Calculated properties

Compound & Space group & System & Method & Remark & Result & experiment \\
\hline
amorphous C78H22 at 2.063 g/cm³ & - & - & r²SCAN+rVV10 & a learned potential made the glass & isochoric specific heat capacity from harmonic phonons at 500 K 1.44 J g⁻¹ K⁻¹; isochoric specific heat capacity from harmonic phonons at 600 K 1.64 J g⁻¹ K⁻¹ & - \\
NbMo & Pm-3m & (310) surface & r2SCAN meta-GGA & - & surface formation energy 3.1 J m⁻² & - \\
Sr2Sn2Bi & Cmmm & - & r²SCAN+rVV10 & - & V/N 33 Å^3/atom & - \\
Cu2Zn(SO3)2·2H2O & P2_1/c & - & r2SCAN meta-GGA & - & hull distance 89 meV per atom; energy of cohesion 3.87 eV per atom; crystal density 3.67 g/cm³ & - \\
HgIrF6 & R-3 & - & SevenNet-0 (machine-learned potential) & - & Hill shear modulus 7.29 GPa; Hill-averaged Young's modulus 18.32 GPa; elastic modulus C11 18.43 GPa; elastic modulus C12 2.53 GPa; elastic modulus C13 13.52 GPa; elastic modulus C33 38.68 GPa & - \\
K2EuSiSe5 & P2_1/c & - & PBE0 & - & ΔEf -1.2 eV per atom & - \\
V4Mo3Mn & P4/mmm & - & r2SCAN meta-GGA & - & K0 178 GPa & - \\
ScPb & Pnma & - & HSE12s & - & D(E) averaged from about 0.4 eV below to about 0.4 eV above EF 0.529 states/eV per atom & - \\
willemite-type zinc germanate & - & -3% [0001] uniaxial strain, lateral dimensions fixed & HSE06 hybrid DFT & without LO-TO splitting & ω_max(Γ) 834 cm^-1 & unstrained Zn2GeO4 (R-3): highest zone-centre phonon = 802 cm⁻¹ (micro-Raman) \\
ZnPdF6 & R-3 & electrons & r²SCAN with spin–orbit coupling & - & peak thermoelectric power factor per relaxation time at room temperature 24 ×10¹⁰ W/(m K² s); peak thermoelectric power factor per relaxation time at 600 K 35 ×10¹⁰ W/(m K² s); peak thermoelectric power factor per relaxation time at 900 K 37 ×10¹⁰ W/(m K² s) & - \\
demicheleite-(Cl) (bismuth sulfochloride) & - & - & DFT (PBE) & it relaxed far from the starting structure & unit-cell edge length a 7.685 Å; b lattice parameter 3.991 Å; c-axis lattice parameter 11.722 Å & a = 7.751, b = 3.995, c = 9.992 Å (diffraction, on the paper's own axes) \\
tetraphosphorus tetrasulfide & P2_1/c & (0 0 1) surface & r²SCAN+rVV10 & - & surface formation energy 0.2 J m⁻² & - \\
SnPt3Se8 & C2/m & - & rVV10 & - & lowest zone-center optical phonon frequency (negative if imaginary) 30.09 cm^-1 & - \\
PdCuP2O7 & C2 & F replacing O (F_O) (site 3 of 4), site fraction 1/21 & r2SCAN meta-GGA & not the ground state & D(E) averaged from about 0.4 eV below to about 0.4 eV above EF 0.118 states/eV per atom; spin polarization around the Fermi energy -97.10 %; total magnetization of the cell 2 Bohr magnetons; largest atomic spin magnetic moment 0.616 Bohr magnetons & - \\
WTeO6 & R-3 & holes & HSE06 with spin–orbit coupling & - & Seebeck coefficient (1e+18 cm⁻³ doping, 600 K) 805 μV K⁻¹; Seebeck coefficient (1e+19 cm⁻³ doping, 600 K) 607 μV K⁻¹; Seebeck coefficient (1e+20 cm⁻³ doping, 600 K) 409 μV K⁻¹; Seebeck coefficient (1e+21 cm⁻³ doping, 600 K) 213 μV K⁻¹ & - \\
Na3CeI4Br2 & C2 & - & r²SCAN+U & - & volume magnetization μ0M 0.031 T & - \\
LiPbPuBr6 & P-31c & - & r²SCAN+U & - & hull distance 19 meV per atom; crystal density 5.28 g/cm³ & - \\
Au5Zn2 & Ibam & - & r2SCAN meta-GGA & - & gold 5d density of states at the Fermi energy per eV per gold atom 0.059; zinc 3d density of states at the Fermi energy per eV per zinc atom 0.005 & - \\
amorphous 62.8SiO2·16.3Al2O3·20.9GeO2 & - & - & r²SCAN+rVV10 & a learned potential made the glass & volumetric mass density 2.69 g/cm³ & - \\
CaBr2·4H2O & P-1 & - & r²SCAN+rVV10 & - & ΔEf -1.4 eV per atom & - \\
SrMnSb2 & P4/nmm & (1 0 1) surface, 12.2 Å thick film & DFT (PBEsol) & not the ground state & E_vac − EF 4.0 eV & - \\
SrNi2GeAs & I4mm & - & r2SCAN meta-GGA & - & magnitude of CQ(Ni) 4.59 MHz; highest Ni NQR frequency 2.44 MHz; electric field gradient (EFG) Vzz at germanium nuclei 12.3 ×10²¹ V/m²; Ge quadrupolar asymmetry parameter ηQ 0.00; magnitude of CQ(Ge) 58.1 MHz; highest Ge NQR frequency 9.68 MHz & - \\
Mg2Pd5In & Pbam & - & r2SCAN meta-GGA & - & palladium 4d occupation number per atom 9.5; occupied Pd 4d band center relative to the Fermi level -2.69 eV; indium 5s occupation number per atom 1.2; occupied In 5s band center relative to the Fermi level -6.29 eV; indium 5p occupation number per atom 2.4; occupied In 5p band center relative to the Fermi level -3.22 eV & - \\
CsNa2Be6(BO3)5 & C2 & - & r2SCAN meta-GGA & - & refractive index for light polarized at θ = 65° from z and φ = 180° from x 1.536; refractive index for light polarized along the b axis 1.543; refractive index for light polarized at θ = 25° from z and φ = 0° from x 1.582 & - \\
B1 yttrium antimonide & - & - & HISS & - & calculated band gap 0.0 eV & - \\
Ag2VCl5 & Imm2 & - & r²SCAN+U+rVV10 & - & minimum V–Cl interatomic distance 2.29 Å; minimum Ag–Cl interatomic distance 2.64 Å & - \\
KGdMnS3 & Cmcm & - & r²SCAN+rVV10 & - & m*_DOS (electrons) 3.7 mₑ; effective density of states in the conduction band at room temperature 1.8e+20 cm⁻³; spacing of the two lowest conduction bands in the spin channel of the CBM 0.07 eV; hole effective mass mp* 3.1 mₑ; effective hole mass for density of states calculations 4.1 mₑ; NV (300 K) 2.1e+20 cm⁻³ & - \\
RbYS2 & R-3m & N on S's site & HSE06 hybrid DFT & - & trap level Et − Ev (0/−) 0.98 eV; trap depth Ec − Et (0/−) 2.28 eV & - \\
Na3Ba3AsSb2 & P-62m & (10-10) surface, 21.6 Å film & BEEF-vdW & - & surface electron affinity 2.6 eV & - \\
Al2TaC3 & P-3m1 & +1% (10-10) biaxial strain & MACE-MPA-0 (machine-learned potential) & - & E_strained − E_unstrained 2.327 meV per atom; average in-plane normal stress (+ tensile, − compressive) 3.501 GPa & - \\
Y2ZnS4 & Pnma & F replacing S (F_S), on the 4c site with fractional coordinates (0.07, 0.25, 0.74) & r²SCAN with HSE06 band edges & - & trap level Et − Ev (+/−) 2.92 eV; trap depth Ec − Et (+/−) 0.46 eV & - \\
AlCr7O12 & P3 & - & r²SCAN+U & - & net magnetization 0.0 μB/atom & - \\